DFT results

Compound & Symmetry & Case & Functional & Remark & Result & observed \\
\hline
BaSb$_{2}$Se$_{4}$ & P2$_{1}$/c & Te replacing Sb, 4e site at (0.01, 0.51, 0.36), most favorable growth conditions for the defect & r²SCAN+rVV10 with HSE06 band edges & - & defect formation energy at mid-gap 0.44 eV & - \\
L21 CrCo$_{2}$Ge & - & - & r2SCAN meta-GGA & - & local magnetic moment on Co 0.98 μ_B; local magnetic moment on Cr 2.16 μ_B; local magnetic moment on Ge -0.04 μ_B & - \\
Ca$_{2}$CN$_{2}$F$_{2}$ & P$\bar{3}$m1 & - & rev-vdW-DF2 & - & ΔH$_{f}$ -2.31 eV per atom & - \\
FeBa$_{2}$S$_{3}$ & Pnma & - & r2SCAN meta-GGA & - & mean-field ordering temperature 109 K; asymptotic Curie temperature -115 K; magnon bandwidth 16 meV; speed of the fastest magnons 9.0 km/s; spin-wave velocity along the slowest direction 1.6 km/s & - \\
Ba9Nb10O30 & P-1 & - & r2SCAN meta-GGA & metallic, and in good metals electrons carry most of the heat & bulk modulus divided by modulus of rigidity 1.81; longitudinal acoustic velocity 7.10 km/s; transverse elastic wave velocity v$_{t}$ 4.01 km/s; average sound velocity 4.46 km/s; Debye temperature θ$_{D}$ 552 K; minimal lattice thermal conductivity (k$_{min}$) 1.5 W/m-K & - \\
K2NiF4-type C2S & I4/mmm & hole-type charge carriers & r²SCAN with spin–orbit coupling & - & thermopower at 300 K for a doping level of 1e+18 cm⁻³ 633 μV K⁻¹; thermopower at 300 K for a doping level of 1e+19 cm⁻³ 435 μV K⁻¹; thermopower at 300 K for a doping level of 1e+20 cm⁻³ 243 μV K⁻¹; thermopower at 300 K for a doping level of 1e+21 cm⁻³ 92 μV K⁻¹ & - \\
monoclinic copper germanium sulphide & - & under uniaxial strain of +1.6% in the [001] direction & HISS & - & calculated lowest direct band-gap energy E$_{dir}$ 1.926 eV; strain energy per atom 1.533 meV per atom; applied uniaxial stress (σ > 0 for tension) 1.684 GPa & unstrained Cu2GeS3 (Cc): band gap 1.65 eV (powder, 295 K, quantum-efficiency edge) \\
TlHCl2 & P21/m & - & r²SCAN+rVV10 & doubtful: it relaxed to a cell whose proportions differ from the given one's by over 8% & ΔH$_{f}$ -0.89 eV per atom & - \\
LiAg2VO4 & I-4 & - & r2SCAN meta-GGA & - & average volume per atom 13.1 Å³/atom & - \\
TaBi$_{6}$O$_{12}$ & R$\bar{3}$ & - & r2SCAN meta-GGA & - & bismuth 6s density of states at the Fermi energy per eV per bismuth atom 0.27; bismuth 6p density of states at the Fermi energy per eV per bismuth atom 0.11; tantalum 5d density of states at the Fermi energy per eV per tantalum atom 0.062; oxygen 2p density of states at the Fermi energy per eV per oxygen atom 0.56 & - \\
foordite SnNb$_{2}$O$_{6}$ (100)/orthorhombic Ca$_{2}$SiO$_{4}$ (010) interface & - & - & r²SCAN+rVV10 & - & W$_{sep}$ 1.21 J/m2; shortest distance across the interface 2.06 Å; dipole-induced potential shift at the interface 1.35 eV & - \\
Nb3AlB4 & Pmmm & - & r2SCAN meta-GGA & metallic, and in good metals electrons carry most of the heat & bulk modulus divided by modulus of rigidity 1.78; longitudinal acoustic velocity 7.90 km/s; transverse elastic wave velocity v$_{t}$ 4.48 km/s; average sound velocity 4.98 km/s; Debye temperature θ$_{D}$ 666 K; minimal lattice thermal conductivity (k$_{min}$) 1.9 W/m-K & - \\
strontium orthovanadate (Sr$_{3}$V$_{2}$O$_{8}$) & R$\bar{3}$m & - & HSE06 hybrid DFT & - & ΔH$_{f}$ -2.96 eV per atom & - \\
Sc$_{3}$MgCa$_{3}$Se$_{8}$ & R$\bar{3}$m & - & r2SCAN meta-GGA & - & average Bader charge of Ca 1.47 e; average Bader charge of Mg 1.68 e; average Bader charge of Sc 1.77 e; average Bader charge of Se -1.43 e & - \\
Ga$_{2}$PaTh$_{2}$P$_{2}$ & R$\bar{3}$m & - & r2SCAN meta-GGA & the magnetic order is undecided & largest atom-resolved magnetic moment 0.18 μ_B; saturation magnetization 0.00 T; absolute spin polarisation at the Fermi level 0.00 %; energy of the lowest non-ferromagnetic order relative to the ferromagnetic state -1 meV per magnetic atom & - \\
SrLu2O4 & Pnma & - & r2SCAN meta-GGA & - & ω$_{LO}$,max 624 cm-1 & - \\
SiO$_{2}$–GeO$_{2}$–WO$_{3}$–TiO$_{2}$ glass (40 mol% SiO$_{2}$, 28 mol% GeO$_{2}$, 24 mol% WO$_{3}$, 8 mol% TiO$_{2}$) & - & - & r²SCAN+rVV10 & a learned potential made the glass; this method failed its lab check; its conductivities tend to be low & κ$_{AF}$(100 K) 0.311 W/m-K; κ$_{AF}$(150 K) 0.399 W/m-K; κ$_{AF}$(200 K) 0.456 W/m-K; κ$_{AF}$(250 K) 0.496 W/m-K; κ$_{AF}$(400 K) 0.570 W/m-K; κ$_{AF}$(500 K) 0.597 W/m-K & - \\
NaRbO & P4/nmm & - & r2SCAN meta-GGA & - & average volume per atom 17.8 Å³/atom & - \\
WSrBa$_{2}$O$_{6}$ & R$\bar{3}$ & N replacing O & r²SCAN with HSE06 band edges & - & emission FWHM at 300 K for electron capture in charge state 0 0.76 eV & - \\
CuFe$_{2}$Nb$_{3}$ & P4/mmm & - & PBEsol+DMFT & - & maximum long-time d-shell magnetic moment in the paramagnetic phase 0.917 μ_B; maximum short-time (τ = 0) d-shell moment 1.911 μ_B; quasiparticle mass renormalization 2.075 & - \\
CdIn4As4S & R3m & F on S's site, in the growth that favours it most & r²SCAN+rVV10 with HSE06 band edges & - & defect formation energy at the valence band maximum (q = +1) 0.58 eV; defect formation energy at the valence band maximum (q = 0) 1.04 eV; defect formation energy at the valence band maximum (q = -1) 1.71 eV & - \\
V$_{4}$Ti$_{2}$As$_{3}$N$_{3}$ & C2/c & - & r2SCAN meta-GGA & - & number of electrons in occupied 4p states per As atom 3.6; DOS-weighted average of E − E$_{F}$ over occupied As 4p states -4.08 eV; number of electrons in occupied 2p states per N atom 4.2; DOS-weighted average of E − E$_{F}$ over occupied N 2p states -5.96 eV & - \\
AuAgO$_{2}$ & Cmcm & - & AM05 & - & calculated energy band gap 0.00 eV & - \\
dimagnesium silicide (Mg$_{2}$Si) & Fm$\bar{3}$m & - & r2SCAN meta-GGA & - & B$_{0}$ 58 GPa & bulk modulus 57 GPa \\
Zn$_{4}$RbP$_{3}$ & P4/mmm & - & HSE06 with spin–orbit coupling & - & intrinsic thermopower at 600 K -381 μV K⁻¹; intrinsic thermopower at 900 K -255 μV K⁻¹ & - \\
LaSeF & P63/mmc & electrons & r²SCAN with spin–orbit coupling & - & thermopower at 600 K for a doping level of 1e+18 cm⁻³ -485 μV K⁻¹; thermopower at 600 K for a doping level of 1e+19 cm⁻³ -290 μV K⁻¹; thermopower at 600 K for a doping level of 1e+20 cm⁻³ -121 μV K⁻¹ & - \\
Al$_{2}$InHf$_{9}$ & P4/mmm & - & r2SCAN meta-GGA & - & minimum hafnium–aluminum bond distance d$_{min}$ 3.04 Å; NN Hf–Hf separation 3.05 Å; minimum hafnium–indium bond distance d$_{min}$ 3.08 Å & - \\
Tl2Cd2(SO4)3 & P213 & - & r²SCAN0 & - & calculated smallest direct gap 7.14 eV & - \\
CsAgHfTe2Se & P21/m & - & r²SCAN+rVV10 & - & Hf-site V$_{zz}$ -10.5 ×10²¹ V/m²; Hf quadrupolar asymmetry parameter η$_{Q}$ 0.49; magnitude of e²qQ/h at the Hf site 852 MHz; frequency of the uppermost Hf NQR line 178 MHz; Se-site V$_{zz}$ -5.00 ×10²¹ V/m²; Se quadrupolar asymmetry parameter η$_{Q}$ 0.45 & - \\
SrMg2Pt & Cmcm & - & r2SCAN meta-GGA & - & ρ(300 K) 19.0 μΩ-cm & - \\
two-layer RhBr$_{3}$ & - & - & r²SCAN+rVV10 & - & work of separation W$_{sep}$ 0.229 J/m2; shear-mode force constant per unit area 11.0 GPa/nm; interlayer distance between facing atomic planes 3.215 Å & - \\
aluminium monoselenide (AlSe) & P6$_{3}$mc & - & r²SCAN+rVV10 & - & hole effective mass in the ab plane 3.1 m_e; hole eff. mass (c direction) 0.21 m_e & - \\